Simulation summary

Q: What does r2SCAN+rVV10 with HSE06 band edges give for F on Se's site in Mg2CdSeS2 (Cmc21) (in the growth that favours it most) (remark: further charges may be stable)?
A: The defect formation energy ΔHD,q (q = +1, EF = EV) is -0.70 eV and the defect formation energy ΔHD,q (q = -1, EF = EV) is 4.14 eV.

Task: estimate the HSE06 result for ZrNF (P21/c).
Answer: 300 K lattice thermal conductivity (LTC) along a from the Peierls–Boltzmann equation using HSE06 3.64 W/(m K), lattice contribution to the thermal conductivity along b at room temperature (Boltzmann transport, HSE06 hybrid functional) 6.55 W/(m K), c-axis κl at room temperature obtained by solving the BTE at the HSE06 level 7.96 W/(m K), phonon mean free path at which the normalized cumulative κL reaches 0.5 (BTE with HSE06, T = 300 K) 5.3 nm, direction-averaged LTC in the isotopically pure limit at room temperature (phonon BTE at the HSE06 level) 6.10 W/(m K) and fraction of the scattering of heat-carrying phonons arising from four-phonon (4ph) processes in an HSE06 Boltzmann transport calculation at room temperature 8.3 %

Q: What does LDA give for AlSb (F-43m) (+2.25% shear strain between [110] and [001])?
A: The lowest zone-centre optic mode frequency (negative when imaginary) is 314.0 1/cm.

Q: What does HSE06 give for the O 1s core level of Sr3Cu3(PO4)4 (P21/c)?
A: The BE relative to the VBM is 527.93 eV.

Q: What does r2SCAN with HSE06 band edges give for carbon at the oxygen position in O9S2Zn3 (P21/m) (Wyckoff 2e, x = 0.63, y = 0.25, z = 0.26)?
A: The number of singly occupied orbitals in the +2 charge state is 0.00, the number of singly occupied orbitals in the +1 charge state is 1, the number of singly occupied orbitals in the 0 charge state is 0.00, the number of singly occupied orbitals in the -1 charge state is 1 and the number of singly occupied orbitals in the -2 charge state is 0.00.

Task: estimate the HSE06 result for hydrogen at an interstitial site in HfO4Si (I41/amd).
Answer: trap level Et − Ev (+/-) 4.74 eV and trap depth Ec − Et (+/-) 2.50 eV

Q: What does r2SCAN give for interstitial nickel diffusion in zinc-blende InP (charge state 0)?
A: The migration energy (Em) for three-dimensional transport is 0.75 eV.

Q: What does PBEsol give for CsCl-type LaIn (Pm-3m)?
A: The compression modulus is 54 GPa.

Q: What does r2SCAN give for Cu5MnSn2 (P4/mmm)?
A: The interband ε2 at 0.5 eV is 60, the interband ε2 at 0.75 eV is 55, the interband ε2 at 1 eV is 39, the interband ε2 at 1.25 eV is 33, the interband ε2 at 1.5 eV is 24 and the interband ε2 at 2 eV is 16.

Task: estimate the r2SCAN+rVV10 result for the (100) surface of NiPtSe4 (P2/m) (ending in Se over Se and NiPt).
Answer: γ_surf 0.25 J/m²

Task: estimate the r2SCAN result for O3RuSr (Cmmm).
Answer: modulus of elasticity in shear 74.1 GPa, elastic modulus 192 GPa, Poisson's ratio 0.29, mass per unit volume 6.53 g/cm3, bulk modulus 151 GPa and universal elastic anisotropy index 1.5
When O3RuSr (Pnma) is measured, the shear modulus is 60.1 GPa (sound velocities), the Young's modulus is 161 GPa (sound velocities) and the Poisson's ratio is 0.343 (polycrystal, 97% dense, ultrasonic pulse-echo). When O3RuSr (orthorhombic perovskite, Pnma) is measured, the density is 6518 kg/m³ and the bulk modulus is 192 GPa (powder, 300 K, high-pressure XRD equation of state).

Task: estimate the r2SCAN+U result for Cl8EuFe2 (P2/c).
Answer: asymptotic Curie temperature -87 K

Task: estimate the HSE06 result for P on Se's site in CsAs2Se3 (Pnma) (site 8d at 0.14 0.01 0.85) (remark: further charges may be stable).
Answer: trap level Et − Ev (3+/+) 0.41 eV, trap depth Ec − Et (3+/+) 1.67 eV, trap level Et − Ev (+/-) 0.94 eV and trap depth Ec − Et (+/-) 1.14 eV

Q: What does HISS give for Zr2MoPd (P4/mmm)?
A: The lowest zone-centre optic mode frequency (negative when imaginary) is 52.77 1/cm.

Task: estimate the HSE06 result for CFeLiO7S (P21).
Answer: largest absolute integrated magnetization in any Fe atomic sphere 4.06 Bohr magnetons and largest absolute integrated magnetization in any O atomic sphere 0.10 Bohr magnetons

Q: What does r2SCAN+U give for DyFeO3(121) (Pnma) (O-terminated, with 2 O, O and O beneath) (remark: 4f moments left out)?
A: The sphere-integrated magnetic moment of the topmost iron atoms is 3.75 Bohr magnetons.

Q: What does r2SCAN + spin-orbit coupling give for AlGaMgS4 (Imma)?
A: The valence-band spin splitting is 0.00 meV, the spin-splitting parameter α of the valence band is 0.00 eV Å, the conduction-band spin splitting is 0.00 meV and the spin-splitting coefficient α for conduction electrons is 0.00 eV Å.

Q: What does r2SCAN+rVV10 with HSE06 band edges give for O on As's site in CuAu-ordered Ga2SbAs (P-4m2) (remark: further charges may be stable)?
A: The E_ZPL (electron capture, initial charge +1) is 0.41 eV, the reorganization energy for electron capture by the q = +1 defect is 0.05 eV, the emission maximum assuming radiative electron capture by a center of charge +1 is 0.36 eV and the 300 K emission peak width (FWHM) for capture of a CBM electron by the +1 charge state is 0.12 eV.

Task: estimate the r2SCAN result for CsTlZnB2O5 (P1).
Answer: mass per unit volume 4.91 g/cm3, formation energy with respect to competing phases 35 meV atom⁻¹ and cohesive energy of the solid 5.15 eV atom⁻¹

Task: estimate the r2SCAN+rVV10 result for BiCdCl6K (P-31c).
Answer: avg. Bader vol. (K) 21.7 Å3, avg. Bader vol. (Bi) 20.4 Å3, avg. Bader vol. (Cd) 15.8 Å3 and avg. Bader vol. (Cl) 34.6 Å3

Q: What does r2SCAN give for As2Cu4Sr (R-3m)?
A: The cell volume per atom is 16.8 Å3/atom.
Experiment gives it a volume of 17.08 Å³/atom (diffraction).

Q: What does r2SCAN give for LiTiSn(PO4)3 (R3c)?
A: The lithium electric field gradient (Vzz) is 0.016 ×10²¹ V/m², the Li quadrupolar asymmetry parameter ηQ is 0.00, the abs(CQ) for Li is 0.016 MHz, the highest Li NQR frequency is 0.008 MHz, the titanium electric field gradient (Vzz) is -0.43 ×10²¹ V/m² and the Ti quadrupolar asymmetry parameter ηQ is 0.00.

Task: estimate the HSE06 result for AgAlAs2Li4Se (Cccm).
Answer: theoretical bandgap 2.09 eV

Task: estimate the r2SCAN+rVV10 result for Br5InPb2 (P21/c).
Answer: B/G 2.30, longitudinal wave velocity 2.59 km/s, transverse sound velocity 1.36 km/s, Debye-averaged speed of sound 1.52 km/s, θ_Debye 144 K and κ_min 0.30 W/(m K)